Simulation summary

formula & space group & functional & volume [Å³ per atom] & experimental value \\
\hline
Na$_2$PbSn & R3m & r2SCAN+rVV10 & 30.6 & - \\
Cs$_2$HfS$_3$ & C2/m & r2SCANh & 38.0 & - \\
TlInSi2Se6 & P1 & r2SCAN+rVV10 & 27.1 & - \\
antiperovskite Sc3InN & Pm-3m & PET-OMat-S (machine-learned potential) & 17.9 & volume 17.60 Å³/atom (diffraction) \\
La$_3$Pd$_4$Ge$_4$ & Immm & r2SCAN & 21.4 & - \\
TiNbGe$_4$ & Amm2 & MACE-MPA-0 (machine-learned potential) & 16.3 & - \\
RbKAu4 & Cmcm & r2SCAN+rVV10 & 28.1 & - \\
LaAgTiO4 & P4/nmm & r2SCAN & 13.3 & volume 13.31 Å³/atom (diffraction) \\
ZnPd(CN)$_2$ & Cmcm & PBEsol & 15.8 & - \\
Pd$_4$Te$_3$ & R$\bar{3}$m & r2SCAN+rVV10 & 20.4 & - \\
Be$_2$P$_2$O$_7$ & C2/m & r2SCAN+rVV10 & 12.6 & - \\
Cs$_2$NaCrI$_6$ & P$\bar{3}$m1 & r2SCAN & 43.6 & - \\